According to PBEsol+DMFT, tetragonal Mg$_2$MnIr$_5$B$_2$ (P4/mbm, tetragonal) (remark: not the ground state) has a maximum long-time d-shell magnetic moment in the paramagnetic phase of 3.119 μB and a maximum equal-time d-shell moment of 3.374 μB. According to r²SCAN+rVV10, oP$_{10}$-CrB$_4$(100)/orthorhombic BiInO$_3$(100) has a shortest nearest-neighbour distance across the interface of 1.95 Å and an interfacial dipole energy of -0.10 eV. According to r²SCAN+rVV10 with HSE06 band edges, S vacancy in La4Bi2S9 (Pnma) (site 4c at 0.5 0.25 0.61) (remark: further charges may be stable) has a (+2/0) transition level above the valence band of 1.13 eV and a (+2/0) transition level below the conduction band of 0.58 eV. At the r²SCAN with HSE06 band edges level, a F interstitial in perovskite CsCaF$_3$ (at the defect's most favorable μ limit) shows a formation energy with the Fermi level at midgap of -0.37 eV. At the r2SCAN level, a (10-10)-oriented surface of hexagonal EuCo$_2$Al$_9$ (P6/mmm, hexagonal) (a half layer of EuAl termination above 2 Al) shows a surface formation energy of 1.43 J/m2. At the r2SCAN level, the 193Ir Mössbauer spectrum of CoIrAl2 (Fm-3m) shows an Ir isomer shift relative to Ir metal of 0.50 mm/s. At the r²SCAN+U level, a (100)-oriented surface of monoclinic Ni$_2$V$_2$O$_7$ (P2$_1$/c, monoclinic) (O termination above O) shows a surface formation energy of 0.85 J/m2. At the r²SCAN+rVV10 level, triclinic LiHg$_2$Br$_5$ (P1, triclinic) shows a density-of-states mass of conduction electrons of 0.59 m_0, an effective DOS N$_c$ (T = 300 K) of 1.1e+19 cm^-3, an energy distance from the lowest conduction band to the next of 1.43 eV, a hole mass of 2.9 m_0, a density of states effective mass of holes of 8.4 m_0 and an effective density of states at the valence band edge at 300 K of 6.1e+20 cm^-3. According to r²SCAN+rVV10, hexagonal La$_3$CuGeSe$_7$ (P6$_3$, hexagonal) (at 300 kelvin) has a lattice thermal conductivity along the a axis of 1.6 W/(m K), a phonon thermal conductivity along b of 1.6 W/(m K) and a lattice thermal conductivity along the c axis of 2.0 W/(m K). According to r2SCAN, EuSe2O5 (P-1) has a volume of 15.3 Å³ per atom. According to Boltzmann equation in r²SCAN, with As's mass set to 31, orthorhombic RuAsP (Pmn2$_1$, orthorhombic) (temperature: 300, mass of: As, mass: 31.0) has a wave-like tunneling fraction of the lattice thermal conductivity at 300 K from the Boltzmann transport equation in r2SCAN with the mass of one element altered of 0.00 %, a 4-phonon to total scattering rate ratio τ$_{4ph}$⁻¹/τ$_{tot}$⁻¹ for heat-carrying modes with one element's mass rescaled (phonon BTE, r2SCAN, 300 K) of 2.0 %, a phonon MFP at 50% κ$_L$ accumulation at 300 K from the r2SCAN BTE with the atomic mass of one element modified of 88.9 nm, a κ$_{ph}$,a (300 K, r2SCAN BTE, modified mass for one atomic species) of 37.84 W/(m K), a phonon thermal conductivity along the b axis at T = 300 K from r²SCAN Boltzmann transport calculations with the mass of one atomic species modified of 32.59 W/(m K) and a phonon thermal conductivity in the c direction at 300 K from the BTE with r2SCAN force constants and one element assigned a different mass of 36.06 W/(m K). At the r²SCAN+rVV10 shifted to the HSE06 gap level, rhombohedral Tl$_2$ScInBr$_6$ (R-3, rhombohedral) shows a static refractive index n(0) of 2.13, a high-frequency dielectric constant of 4.55, a real refractive index (589 nm) of 2.26, a long-wavelength birefringence of 0.059, a double refraction for 589 nm light of 0.067 and an Abbe's number of 11. According to r²SCAN+rVV10 and r²SCAN, tetragonal MgCdZn$_2$Se$_4$ (I-42m, tetragonal) has an electron Fröhlich parameter α$_e$ of 0.480, an electron polaron binding energy E$_p$ of 15 meV, a polaron mass for electrons of 0.16 m_0, a Fröhlich coupling constant α for holes of 1.06, a binding energy of the hole polaron of 33 meV and a ⟨ħω_LO⟩ of 30 meV. According to r2SCAN, a (011)-oriented surface of orthorhombic ordered CsSe$_{0.5}$S$_{0.5}$ (Imm2, orthorhombic) has a surface formation energy of 0.09 J/m2. According to r²SCAN+rVV10, CsCl-type LiTl(110)/trigonal Hf$_2$N$_2$S(01-11) (remark: this method failed a lab check: work of separation) has a work of separation (WoS) of 0.87 J/m2. At the r2SCAN level, the (103) surface of SrZn2Ge2 (I4/mmm) (ending in Zn over Ge) shows a vacuum work function of 3.85 eV. At the r²SCAN+rVV10 level, CsAgPS3 (C2/m) shows a Cs 5p orbital occupancy per atom of 6.0, a VBM-referenced center of mass of the occupied Cs 5p partial DOS of -7.20 eV, an Ag 4d orbital occupancy per atom of 9.8, a VBM-referenced center of mass of the occupied Ag 4d partial DOS of -3.29 eV, a P 3p orbital occupancy per atom of 2.9 and a S 3p orbital occupancy per atom of 4.7. According to HSE06, monoclinic Ti$_2$O$_3$ (C2/m, monoclinic) has a DOS within ~0.4 eV of E$_F$ of 0.291 states/eV per atom. At the PBEsol level, tetragonal Ru$_2$Al$_3$ (I4/mmm, tetragonal) shows an E$_{form}$ of -0.68 eV per atom. At the r²SCAN with HSE06 band edges level, a Cu vacancy in triclinic Y$_3$CuO$_6$ (P-1, triclinic) (reservoirs: phases into which the host would decompose) shows a formation energy with the Fermi level at midgap of 2.92 eV. According to HSE06, SrLaAlTiO6 (R3) has an E$_{form}$ of -3.35 eV per atom. According to HSEsol, a substitutional P impurity at the Bi site in hexagonal LaNiBi (P6$_3$/mmc, hexagonal) (sublattice concentration 1/12) has a DOS within ~0.4 eV of E$_F$ of 0.330 states/eV per atom. At the r2SCAN level, HfSnO4 (C2/c) (remark: without LO-TO splitting) shows a highest phonon wavenumber at q = 0 (without LO–TO splitting) of 741 1/cm. According to r2SCAN, tetragonal Ti$_4$VRu$_5$ (P4/mmm, tetragonal) has a partial DOS of Ti 3d states at E$_F$ per eV and Ti atom of 0.22, a partial DOS of V 3d states at E$_F$ per eV and V atom of 1.16 and a partial DOS of Ru 4d states at E$_F$ per eV and Ru atom of 0.18. At the r2SCAN level, ZrCuSi2 (P4/nmm) shows a superconducting gap parameter Δ of 0.046 meV, a London magnetic penetration depth of 54 nm, a coherence length of 1800 nm, a Sommerfeld constant γ including the electron-phonon factor (1 + λ) of 4.6 mJ/(K² mol of formula units), a total DOS at the Fermi level (both spins) of 0.35 per eV per atom and an intraband plasma frequency Ω$_p$ of 4.3 eV. According to r2SCAN, the (11-20) surface of Hf3N4 (R-3m) (8.5 Å film) has a surface formation energy of 2.38 J/m2. At the r2SCAN level, orthorhombic Na$_5$OsO$_4$N (Cmcm, orthorhombic) shows a hole effective mass along c of 3.8 m_0 and a m$_h$* along a of 43 m_0. According to r2SCAN, tetragonal BaMnCoP$_2$ (I-4m2, tetragonal) has a volume of 17.9 Å³ per atom. According to HSE06, cubic NaSrCrH$_6$ (F-43m, cubic) has a computed lowest direct bandgap of 5.02 eV. At the PBE+D3 level, In4Se3 (Pnnm) shows a lattice constant a of 12.328 Å, a unit-cell edge length b of 15.145 Å and a cell parameter along the c axis of 4.129 Å. In experiments on it, a = 15.287, b = 12.306, c = 4.08 Å (powder X-ray diffraction, on the paper's own axes). According to r2SCAN, Mg3PdZn (C2/m) has an unscreened Drude plasma energy of 6.79 eV, a lowest bare plasma energy over all polarisations of 6.49 eV, an energy of the lowest plasmon mode of 11.76 eV, a −ε$_1$/ε$_2$ at 633 nm of 0.98, an absorptance averaged over the solar spectrum in the opaque limit of 23 % and a visible light transmittance of a 10 nm film of 21 %. At the r²SCAN+U level, monoclinic FePd$_2$F$_8$ (C2/m, monoclinic) shows a density of states at the Fermi level of 0.11 per eV per atom.